{"compound": "H1 S2 Sb1", "space_group": "C2/m", "method": "ωB97X", "computed direct band gap [eV]": 6.732, "optical transition energy (median) [eV]": 9.729}
{"compound": "LiNbO3-type magnesium titanium trioxide", "system": "+2.25% strain along the [1-100] axis, no transverse cell relaxation", "method": "DFT (r2SCAN)", "computed direct band gap [eV]": 4.009, "experiment": "unstrained MgTiO3 (R-3): band gap = 3.7 eV (298 K)"}
{"compound": "8H-carborundum", "system": "pressure: 2.5 GPa", "method": "DFT (r2SCAN)", "computed direct band gap [eV]": 3.288, "experiment": "SiC (cubic, F-43m) at ambient pressure: smallest direct gap = 6.0 eV (300 K)"}
{"compound": "Ca1 Li2 O1 Te1", "space_group": "P4/mmm", "system": "lattice parameters set to Li₂CaOSe values", "method": "DFT (r2SCAN)", "computed direct band gap [eV]": 2.122}
{"compound": "F30 O6 W7", "space_group": "R-3", "system": "lattice parameters set to Te₇O₆F₃₀ values", "method": "DFT-PBEsol", "computed direct band gap [eV]": 3.067}
{"compound": "Cd1 Se1 Sn1 Te1", "system": "2D form", "method": "DFT (LDA)", "remark": "doubtful: the gap is so narrow that the bands may be crossed or inverted", "computed direct band gap [eV]": 0.185}
{"compound": "Br6 Cs1 Hg1 Y1", "space_group": "P312", "system": "pressure: 2 GPa", "method": "hybrid DFT (HSE06)", "computed direct band gap [eV]": 3.102}
{"compound": "θ-aluminum(III) oxide(100)", "space_group": "C2/m", "system": "film 5.7 angstroms in thickness", "method": "DFT (r2SCAN)", "computed direct band gap [eV]": 5.216, "experiment": "bulk Al2O3 (R-3c): band gap = 8.8 eV"}